Computed values

DFT-PBEsol gives an O_i^{0} center in trigonal CPSb2Ti4 (P-3m1, No. 164) (32-atom host supercell, chemical potentials taken from the elemental phases) a formation energy of -1.16 eV.

HSE06+SOC predicts that holes in TlIn3F10 (Pmma) has a Seebeck coefficient at 300 K (doping 1e+18 per cm³) of 709 μV/K, a Seebeck coefficient at 300 K (doping 1e+19 per cm³) of 511 μV/K, a Seebeck coefficient at 300 K (doping 1e+20 per cm³) of 313 μV/K and a Seebeck coefficient at 300 K (doping 1e+21 per cm³) of 121 μV/K.

r2SCAN+rVV10 predicts that orthorhombic AuBa3 (Cmcm, No. 63) has a states at Fermi level with spin-orbit coupling of 0.89 per eV per atom.

PET-MAD-S 1.6+D3(BJ) (machine-learned potential) gives tetragonal AgAl2AuS4 (I-4, No. 82) a volume of 20.7 Å³/atom.

SevenNet-0 (machine-learned potential) predicts that orthorhombic Cu5Pd3Ru (Imm2, No. 44) has a lowest optical phonon at the zone centre (negative if imaginary) of 90.88 cm⁻¹.

DFT-r2SCAN gives Na2BeSe2 (Ibam) a formation energy of -1.16 eV/atom.

DFT-r2SCAN gives Y3Ga3Si2 (Cmcm) a plasma frequency of 2.90 eV, a rms Fermi velocity of 3.88 ×10⁵ m/s, a resistivity times mean free path of 24.4 ×10⁻¹⁶ Ω m², a lowest plasma frequency of 2.81 eV, a highest plasma frequency of 3.07 eV and a resistivity times mean free path along best axis of 21.3 ×10⁻¹⁶ Ω m².

r2SCAN+rVV10 with HSE06 band edges predicts that a Fddd RuGa2(010)/P41212 TeO2(101) stack has a valence offset (film less substrate) of 2.60 eV and a conduction offset (film less substrate) of -0.94 eV.

DFT-r2SCAN gives orthorhombic FeIr4Mn3 (Pmmm, No. 47) a plasma frequency of 4.48 eV, a rms Fermi velocity of 3.94 ×10⁵ m/s, a resistivity times mean free path of 10.9 ×10⁻¹⁶ Ω m², a lowest plasma frequency of 3.95 eV, a highest plasma frequency of 4.76 eV and a resistivity times mean free path along best axis of 9.69 ×10⁻¹⁶ Ω m².

As measured, F2Sr (Fm-3m) has a volume of 16.26 Å³/atom (diffraction). DFT-r2SCAN gives Ni2In-type F2Sr (P63/mmc, No. 194) a volume of 14.0 Å³/atom.

MACE-MPA-0 (machine-learned potential) predicts that Sr2AgAl (P4/mmm) has a lowest optical phonon at the zone centre (negative if imaginary) of 46.85 cm⁻¹.

r2SCAN+rVV10 gives Rb2NaInAs2 (Ibam) a hole mass (along a) of 0.52 m_e, a hole mass (along c) of 1.5 m_e and a hole mass (along b) of 8.1 m_e.

DFT-r2SCAN gives orthorhombic AgGa5Sc6 (Cmmm, No. 65) a resistivity times mean free path along worst axis of 26.1 ×10⁻¹⁶ Ω m².

DFT-r2SCAN predicts that LuTiGe (P4/nmm) has a log moment slope with log volume of 0.49 and a hydrostatic bulk modulus of 99.7 GPa.

r2SCAN+rVV10 with HSE06 band edges gives a N_Se center in rhombohedral In2Se6Zn3 (R3, No. 146) (lattice site 3a (0 0 0.3), growth environment most favourable for its incorporation) (remark: further charges may be stable) a formation energy with Fermi level at valence band top (charge +1) of 4.02 eV, a formation energy with Fermi level at valence band top (charge 0) of 3.07 eV and a formation energy with Fermi level at valence band top (charge -1) of 3.48 eV.

r2SCAN+U predicts that triclinic MgO6V3 (P1, No. 1) (remark: without LO-TO splitting) has a highest zone-center phonon frequency of 666 cm-1.